When Y₂In₂S (R3̄m) (biaxially strained by +1% in the (0001) plane) is calculated with LDA, the density of states within about 0.2 eV of the Fermi level is 0.649 states/eV per atom.

When calcium on the gallium site in calcium thiogallate (Fddd) (32h position, fractional coordinates 0.09, 0.3, 0.25) is calculated with r2SCAN with HSE06 band edges (remark: further charges may be stable), the unpaired electrons (charge 0) is 1 and the unpaired electrons (charge -1) is 0.00.

When niobium-germanium (P4₂/n) is calculated with r²SCAN, the volume is 17.5 Å³/atom. Measurements on Nb3Ge (Pm-3n) find a volume of 17.25 Å³/atom (diffraction).

When LiNiBr₄ (P2₁/c) is calculated with r²SCAN, the mean spins with what they induce (Ni) is 1.03 μB.

When YSc4O (Cmcm) is calculated with r²SCAN, the width of hyperbolic range is 0.00 eV and the mean interband ε2 from 800 to 2500 nm is 29.

When hexagonal close-packed thallium is calculated with r2SCAN+D3, the volume is 29.3 Å³/atom. Experimentally, it has a volume of 28.57 Å³/atom (297 K, diffraction).

When Ba₃MnTa₄O₁₅ (P4/mbm) is calculated with r2SCAN+U, the distance to the next valence band of its spin is 0.00 eV.

When YCuAl (P6̄2m) is calculated with r²SCAN, the resistivity at 300 K (a) is 38 μΩ cm and the resistivity at 300 K (c) is 25 μΩ cm.